Calculated properties

| crystal | symmetry | system | lab value | functional | remark | result |
|---|---|---|---|---|---|---|
| YFeAl | Pnma, no. 62 | double counting: fixed, bands: pbesol, kelvin: 600 | - | PBEsol+DMFT at 600 K with a fixed double counting | - | magnetic ions' share of the states at the poorer edge of the gap by DMFT, taken as 0 if there is no gap or a wide band sets it 0.00 % |
| amorphous Co<sub>40</sub>Fe<sub>40</sub>B<sub>20</sub> | - | - | - | r2SCAN meta-GGA | a learned potential made the glass; this method failed its lab check | vibrational thermal conductivity at 300 K 0.93 W/(m K) |
| Ca<sub>2</sub>Al<sub>2</sub>O<sub>5</sub>(010)/LiB<sub>3</sub>O<sub>5</sub>(100) stack | - | - | - | r²SCAN+rVV10 | - | work of separation 1.90 J/m²; shortest distance across 1.43 Å; interface dipole -0.34 eV |
| RbSb(SO4)F2 | Pna21 | - | - | r2SCAN meta-GGA | signs depend on the cell's orientation | second-harmonic coefficient (d32) -0.59 pm/V; second-harmonic coefficient (d33) -0.40 pm/V; second-harmonic coefficient (d31) 0.12 pm/V |
| R-3m Ba3Nb2O8(0001) on P63/m Ba4Ta2O9(0001) | - | - | - | r²SCAN+rVV10 with HSE06 band edges | - | valence offset (film less substrate) -0.95 eV; conduction offset (film less substrate) -0.36 eV |
| CuTeSe<sub>3</sub> | P-1, no. 2 | - | - | r²SCAN+rVV10 | - | formation energy 0.04 eV/atom |
| pyrite-type SnO<sub>2</sub> | - | - | SnO2 (tetragonal, P42/mnm): density 6950 kg/m³ (293 K), cohesive energy 1370 kJ/mol (atomization energy at 0 K) | r2SCAN meta-GGA | - | density 7.53 g/cm³; energy above competing phases 99 meV/atom; cohesive energy 4.71 eV/atom |
| YSn | Cmcm, no. 63 | - | - | r2SCAN meta-GGA | - | formation energy -0.85 eV/atom |
| AuBr<sub>3</sub> | P-1, no. 2 | - | - | PET-OMAD-S+D3(BJ) (machine-learned potential) | - | lowest optical phonon at the zone centre (negative if imaginary) 43.93 cm⁻¹ |
| PbCo2(AsO4)2 | R-3 | - | - | r²SCAN+U | - | energy above hull 12 meV/atom; density 6.24 g/cm³; formation energy with spin-orbit coupling -1.432 eV/atom |
| Cu<sub>4</sub>Si | I4/m, no. 87 | - | - | DFT (PBEsol) | - | bulk modulus 168 GPa |
| NaBaP | P-62m, no. 189 | - | - | HSE06 + SOC | - | undoped conductivity over relaxation time (a, 900 K) 0.00015 ×10¹⁸ per Ω m s; undoped conductivity over relaxation time (c, 900 K) 0.00049 ×10¹⁸ per Ω m s |
| In0.25Ga0.75As/In0.5Al0.5P on GaAs(001) | - | - | - | HSE06 + SOC | - | electron barrier from the first layer into the second 0.391 eV; hole barrier from the first layer into the second 0.858 eV; computed first layer's gap 0.950 eV; computed second layer's gap 2.20 eV |
| BaSrIn<sub>2</sub> | R3m, no. 160 | - | - | r2SCAN meta-GGA | - | bulk modulus 19 GPa |
| CdZn<sub>4</sub>Se<sub>5</sub> | I-4m2, no. 119 | at the lattice parameters of MgZn<sub>4</sub>Se<sub>5</sub> | - | r2SCAN meta-GGA | - | lowest optical phonon at the zone centre (negative if imaginary) 40.11 cm⁻¹ |
| Ca5Pt2Sn5 | C2/m | - | - | r2SCAN meta-GGA | - | states at the Fermi level 0.52 per eV per atom |
| Na<sub>3</sub>Ti<sub>2</sub>VSe<sub>6</sub> | C2/m, no. 12 | - | - | r²SCAN shifted to the HSE06 gap | - | refractive index at 589 nm (along a) 1.47; refractive index at 589 nm (along b) 1.75; refractive index at 589 nm (perpendicular to the ab plane) 2.55 |
| CaLaO(BO<sub>3</sub>) | Pnma, no. 62 | T = 300 K | - | r2SCAN meta-GGA | - | median speed (heat carriers along the best direction) 2.2 km/s |
| Pt<sub>5</sub>InP | P4/mmm, no. 123 | - | - | HSE06 with spin-orbit coupling | - | narrowing of HSE06's band gap by spin-orbit coupling 0.00 eV |
| In4AlGaAs4Sb2 | P1 | - | - | HSE06 hybrid DFT | - | hole mass (harmonic mean over directions) 0.094 m_e; energy of mixing from In2AlAs2Sb and In2GaAs2Sb in the Cm structure 0.104 meV/atom |
| theta-Al2O3 | C2/m | at 3 GPa | Al2O3 (C2/m) at ambient pressure: volume 9.37 Å³/atom (diffraction) | rigid-ion Morse (force field) | - | volume 8.8 Å³/atom |
| ScTiNi<sub>2</sub>H<sub>6</sub> | Amm2, no. 38 | - | - | r2SCAN meta-GGA | - | unscreened plasma energy of free electrons 3.83 eV; least unscreened plasma energy over polarisations 2.68 eV; lowest plasmon 11.82 eV; sunlight absorbed by an opaque piece 52 %; daylight through a 10 nm film 32 %; width of hyperbolic range 0.00 eV |
| TaFe<sub>2</sub>Al<sub>5</sub> | I4/mmm, no. 139 | - | - | r2SCAN meta-GGA | - | density 6.31 g/cm³ |
| La2NiCu3 | Imm2 | double counting: fixed, bands: r2scan, kelvin: 600 | - | r²SCAN+DMFT at 600 K with a fixed double counting, paramagnetic | - | paramagnet's gap by DMFT 0.0 eV; mass enhancement by DMFT 1.05; paramagnet's largest lasting local moment along one axis by DMFT 0.05 μB; largest instantaneous local moment along one axis by DMFT 0.95 μB |
| C<sub>14</sub>H<sub>12</sub>Cl<sub>2</sub>N<sub>2</sub>O | P-1, no. 2 | - | - | r²SCAN+rVV10 | - | elastic constant (C24) 0.6 GPa; elastic constant (C25) 0.5 GPa; elastic constant (C26) -2.2 GPa; elastic constant (C34) -1.8 GPa; elastic constant (C35) -0.5 GPa; elastic constant (C36) 3.3 GPa |
| ScHf2P3 | Pnma | - | - | r2SCAN meta-GGA | - | field gradient Vzz (Sc) -0.44 ×10²¹ V/m²; field gradient's asymmetry (Sc) 0.07; quadrupole coupling size (Sc) 2.32 MHz; highest NQR line (Sc) 0.498 MHz |
| LiGeNO | R3m, no. 160 | - | - | DFT (PBEsol) | - | lowest optical phonon at the zone centre (negative if imaginary) 165.6 cm⁻¹; mean lattice thermal conductivity at 300 K 62.41 W/(m K); lattice thermal conductivity across the c axis at 300 K 85.54 W/(m K); lattice thermal conductivity along the c axis at 300 K 16.15 W/(m K); mean lattice thermal conductivity at 300 K with a single isotope of each element 70.17 W/(m K); mean electronic relative permittivity 4.128 |
| Na<sub>4</sub>SmTm<sub>3</sub>Te<sub>8</sub> | R-3m, no. 166 | - | - | HSE06 hybrid DFT | 4f levels left out | computed band gap 1.78 eV |
| Li<sub>2</sub>Pb<sub>2</sub>Se<sub>3</sub> | C2/m, no. 12 | - | - | DD-PBE0 | - | computed band gap 1.15 eV |
| WO<sub>2</sub>Cl<sub>2</sub> | Pmc2<sub>1</sub>, no. 26 | Cl<sub>i</sub> | - | r²SCAN+rVV10 with HSE06 band edges | further charges may be stable | unpaired electrons (charge +1) 0.00; unpaired electrons (charge 0) 1; unpaired electrons (charge -1) 0.00 |
| Be<sub>x</sub>V<sub>1−x</sub>Se (x = 0.967) | F-43m, no. 216 | randomly substituted solid solution | - | r2SCAN meta-GGA | - | volume 17.4 Å³/atom |
| Mg<sub>7</sub>SiN<sub>6</sub> | Ibam, no. 72 | - | - | r2SCAN meta-GGA | - | mean on site force constant (Mg) 166 N/m; mean on site force constant (Si) 548 N/m; mean on site force constant (N) 247 N/m |